DFT results

| Compound | Symmetry | Case | Method | Result | lab value |
|---|---|---|---|---|---|
| UTlF₆ | Fm-3m | - | r2SCAN+U | absolute local spin moment on U including SOC 0.82 μ_B; net spin moment with SOC 0.94 μB per formula unit | - |
| CaSr₂P₄ | Fdd2 | neutral Sr vacancy, Sr-rich chemical potentials | r2SCAN+rVV10 | ΔM_tot 0.0 μ_B | - |
| AlMnCu₂ Heusler alloy | - | - | SCAN | V/N 12.6 A^3/atom | volume 13.17 Å³/atom (diffraction) |
| PdAg₂GeSe₄ | I-4 | - | r2SCAN+rVV10 | ΔEf -0.13 eV/atom | - |
| PdCs₂C₂ | P-3m1 | holes | HSE06+SOC | absolute Seebeck coefficient S(T = 900 K) at doping level N = 1e+18 cm⁻³ 788 μV/K; absolute Seebeck coefficient S(T = 900 K) at doping level N = 1e+19 cm⁻³ 590 μV/K; absolute Seebeck coefficient S(T = 900 K) at doping level N = 1e+20 cm⁻³ 391 μV/K; absolute Seebeck coefficient S(T = 900 K) at doping level N = 1e+21 cm⁻³ 194 μV/K | - |
| PdCaSr | P2₁/c | - | r²SCAN | 4d-projected electron count per Pd site in the occupied bands 9.7; EF-referenced center of mass of the occupied Pd 4d partial DOS -2.83 eV | - |
| ordered Cd₀.₅Zn₀.₅Te | P3m1 | Cd vacancy, at the defect's most favorable μ limit | r2SCAN+rVV10 with HSE06 band edges | energy of defect formation with the Fermi level at the gap centre 0.63 eV | - |
| AlBaLiF₆ | P2₁/c | electron transport | r2SCAN+SOC | absolute Seebeck coefficient S(T = 900 K) at doping level N = 1e+18 cm⁻³ -566 μV/K; absolute Seebeck coefficient S(T = 900 K) at doping level N = 1e+19 cm⁻³ -369 μV/K; absolute Seebeck coefficient S(T = 900 K) at doping level N = 1e+20 cm⁻³ -183 μV/K | - |